| formula | space group | case | method | result | observed |
|---|---|---|---|---|---|
| CdZn$_2$SeTe$_2$ | C222 | - | DFT-PBEsol | atomic volume 25 Å^3/atom | - |
| SrIn2O4 | Pnma | -1.2% uniaxial strain along [001] | DFT-r2SCAN | lattice constant a 9.890 angstrom; cell length b 3.287 angstrom; c-axis lattice parameter 11.39 angstrom; volumetric mass density 6.838 g/cm3; average nearest-neighbour interatomic distance 2.217 angstrom; shortest In–neighbor distance in the first coordination shell 2.129 angstrom | SrIn2O4 (Pnma): a = 9.809, b = 3.265, c = 11.449 Å (diffraction, on the paper's own axes) |